1. cubic TiSrO3, sheared by +4.5% between the [001] and [110] axes: r2SCAN (remark: doubtful: two programs disagree under PBEsol) hole mass (harmonic mean over directions) 1.174 m_e
2. CoNiO3 (R3, no. 146): HSE06 calculated band gap 2.14 eV
3. SnVSb (Fddd, no. 70): r2SCAN elastic constant (C11) 179 GPa, elastic constant (C12) 30.2 GPa, elastic constant (C13) 20.4 GPa, elastic constant (C22) 164 GPa, elastic constant (C23) 24.8 GPa, elastic constant (C33) 161 GPa
4. AlGaTe3 (Cc, no. 9): r2SCAN electron-phonon coupling λ with 0.05 electrons per atom in r2SCAN 1.066, logarithmic mean energy of the phonons that couple with 0.05 electrons per atom in r2SCAN 6.7 meV, superconducting temperature by anisotropic theory with 0.05 electrons per atom in r2SCAN 6.2 K, superconducting temperature with 0.05 electrons per atom in r2SCAN 6.0 K
5. ZrSe2Br2 (C2/m, no. 12): r2SCAN+rVV10 mean electron effective mass 0.87 electron masses
6. substitutional Pb on the Ge site at the GaAs/Ge(110) interface, 1.46·10¹⁴ at./cm²: r2SCAN energy relative to the main interface site (in place of Ge, in the interior of Ge) 0.11 eV, energy relative to the main interface site (in place of Ge, in the fourth atomic layer of Ge) 0.10 eV, energy relative to the main interface site (in place of Ge, in the second atomic layer of Ge) 0.09 eV, energy relative to the main interface site (in place of Ge, in the first atomic layer of Ge) 0.00 eV
7. Gd3La13O24 (C2, no. 5): r2SCAN shifted to the HSE06 gap refractive index at long wavelengths 1.95, electronic permittivity 3.79, refractive index at 589 nm 1.98, birefringence at long wavelengths 0.003, birefringence at 589 nm 0.003, Abbe number 37
8. Na2EuMgSb2 (Pmc21): r2SCAN+rVV10 volume 28.4 Å³ per atom
9. BaAg3Si (P4/nmm): r2SCAN interband ε2 (0.5 eV) 19, interband ε2 (0.75 eV) 15, interband ε2 (1 eV) 7.6, interband ε2 (1.25 eV) 14, interband ε2 (1.5 eV) 17, interband ε2 (2 eV) 21
10. Ca5Ag3/diamond(100) stack: r2SCAN interface energy 3.59 J/m²
11. MoLa2SiO8 (P2_1/c, no. 14), for T = 300 K: r2SCAN median free path (heat carriers) 10 nm, median speed (heat carriers) 2.4 km/s, median lifetime (heat carriers) 3.8 ps
12. AuPtY2 (P2_1/m, no. 11): r2SCAN width of hyperbolic range 0.00 eV, mean interband ε2 from 800 to 2500 nm 37
13. Sn3PdY4 (Pmm2, no. 25): r2SCAN field gradient Vzz (Pd) 6.09 ×10²¹ V/m², field gradient's asymmetry (Pd) 0.14, quadrupole coupling size (Pd) 97.2 MHz, highest NQR line (Pd) 29.0 MHz
14. AlZnON (Pca2_1, no. 29): r2SCAN shear modulus 61.2 GPa, Young's modulus 160 GPa, Poisson ratio 0.31, density 4.23 g/cm³, hydrostatic bulk modulus 137 GPa, universal anisotropy index 0.05
15. Hf2PSe2 (R-3m, no. 166): r2SCAN+rVV10 bulk modulus 51 GPa
16. Sr2SiSe4 (Ama2, no. 40): r2SCAN+rVV10 shear modulus 18.4 GPa, Young's modulus 47.0 GPa, Poisson ratio 0.28, density 4.36 g/cm³, hydrostatic bulk modulus 34.2 GPa, universal anisotropy index 0.14
17. ordered Mg0.5Zn0.5SnAs2 (I-4, no. 82), n-type conduction: r2SCAN+SOC (remark: The undoped crystal's own electrons and holes change the coefficient by 10 μV/K or more up to 10¹⁸ per cm³ at 900 K, and the second set's often at heavier doping and lower temperature too. Those values hang on the gap, and on giving electrons and holes the same relaxation time. r2SCAN usually makes a gap too narrow. HSE06 gives these bands a gap of 0.93 eV) highest power factor over relaxation time (with a coefficient of at least 100 microvolt per K, 300 K) 0.88 ×10¹⁰ W/(m K² s), highest power factor over relaxation time (with a coefficient of at least 100 microvolt per K, 600 K) 3.3 ×10¹⁰ W/(m K² s)
18. AlGaZnTe4 (I-4, no. 82), hole carriers: r2SCAN+SOC highest power factor over relaxation time (300 K) 6.6 ×10¹⁰ W/(m K² s), highest power factor over relaxation time (600 K) 20 ×10¹⁰ W/(m K² s), highest power factor over relaxation time (900 K) 37 ×10¹⁰ W/(m K² s)
19. rankinite (Ca3Si2O7): r2SCAN shear modulus 48.1 GPa, Young's modulus 123 GPa, Poisson ratio 0.28, density 2.98 g/cm³, hydrostatic bulk modulus 92.4 GPa, universal anisotropy index 0.21 [measured: density = 2.99 g/cm³ (rankinite, from X-ray cell)]
20. NH4AsO2 (P2_1/c, no. 14), (10-2) facet, top layer H, then N: r2SCAN+rVV10 outer atoms move out from slab middle (H) -0.07 Å
21. CuLaO (P4/nmm, no. 129), same cell size and shape as LaAuO: HISS lowest optical phonon at the zone centre (negative if imaginary) -36.27 cm⁻¹
22. Pd4ZrV2Ge2Si2 (Immm, no. 71), same cell size and shape as Hf2ZrPd4Ge2Si2: PBEsol density of states within about 0.4 eV of the Fermi level 0.687 states/eV per atom
23. ordered Mg0.75Zn0.25O (Cm, no. 8): r2SCAN gap slope with pressure 26.0 meV/GPa, calculated gap slope with log volume -3.32 eV, calculated least direct gap slope with log volume -3.32 eV, hydrostatic bulk modulus 128 GPa
24. NbO2 (P2_1/c, no. 14): r2SCAN volume 10.8 Å³ per atom [measured: NbO2 (I41/a): volume = 11.72 Å³/atom (diffraction)]